| Formula | Symmetry | Case | Functional | Linear specific heat coefficient γ [mJ/(mol K²)] | measured |
|---|---|---|---|---|---|
| iron monosulfide (FeS) | P6<sub>3</sub>/mmc | - | PBEsol+DMFT | 10.556 | FeS (P4/nmm): Sommerfeld coefficient = 3.8 mJ/(mol K²) (from 0.4 to 15 K, from the heat capacity, on crystals) |
| HfCo5 | Cmmm | - | PBEsol+DMFT | 66.84 | - |
| La<sub>2</sub>Ni<sub>2</sub>SnSiC<sub>2</sub> | P4mm | - | PBEsol+DMFT | 10.032 | - |
| BaNi2P2 | I4/mmm | +3.6% biaxial strain in the (001) plane | PBEsol+DMFT | 9.025 | - |